Computed values

According to r2SCAN+U, orthorhombic potassium strontium hexanitrocuprate(II) (K2SrCu(NO2)6) in Fmmm has a magnetic moment per atom of 0.0 Bohr magnetons per atom.

At the DFT (r2SCAN) level, tetragonal LiCoAs in P4/nmm shows a magnetic moment per atom of 0.0 Bohr magnetons per atom.

According to optB88-vdW, LaRu4P12 in Im-3 has a magnetic moment per atom of 0.0 Bohr magnetons per atom.

According to DFT (r2SCAN), Am(OH)3 in P63/m has a magnetic moment per atom of 0.0 Bohr magnetons per atom.

At the r2SCAN+rVV10 level, Zn3AlAs3 in Cm shows a magnetic moment per atom of 0.0 Bohr magnetons per atom.

At the r2SCAN+rVV10 level, hexagonal RbBaSb in P6_3/mmc shows a magnetic moment per atom of 0.0 Bohr magnetons per atom.

According to DFT (LDA), cubic MnFeNiGa in F-43m (at 10 GPa) has a magnetic moment per atom of 1.0 Bohr magnetons per atom. As measured, MnFeNiGa (F-43m) at ambient pressure has a saturation moment per atom of 0.8625 μB (5 K, SQUID magnetometry).

According to DFT (r2SCAN), monoclinic Tl3Sc2CrS6 in C2/m has a magnetic moment per atom of 0.0 Bohr magnetons per atom.

At the OFR2 level, cubic SrPbFeBiO6 in F-43m (remark: not the ground state) shows a magnetic moment per atom of 0.3 Bohr magnetons per atom.

At the DFT (r2SCAN) level, hexagonal Re3Co in P6_3/mmc shows a magnetic moment per atom of 0.2 Bohr magnetons per atom.

At the r2SCAN+U level, monoclinic Rb3Cu2CoF9 in Cm shows a magnetic moment per atom of 0.1 Bohr magnetons per atom.

At the r2SCAN+U+rVV10 level, rhombohedral V3MoO6 in R3 shows a magnetic moment per atom of 0.0 Bohr magnetons per atom.

According to DFT (r2SCAN), MnRhTiS4 in Cm has a magnetic moment per atom of 0.6 Bohr magnetons per atom.

According to r2SCAN+U+rVV10, monoclinic CsCdTiCl6 in C2 has a magnetic moment per atom of 0.0 Bohr magnetons per atom.

At the DFT (r2SCAN) level, orthorhombic Ca3Co2Sn7 in Cmmm shows a magnetic moment per atom of 0.0 Bohr magnetons per atom.

According to DFT (r2SCAN), tetragonal BaTiPt in P4/nmm has a magnetic moment per atom of 0.0 Bohr magnetons per atom.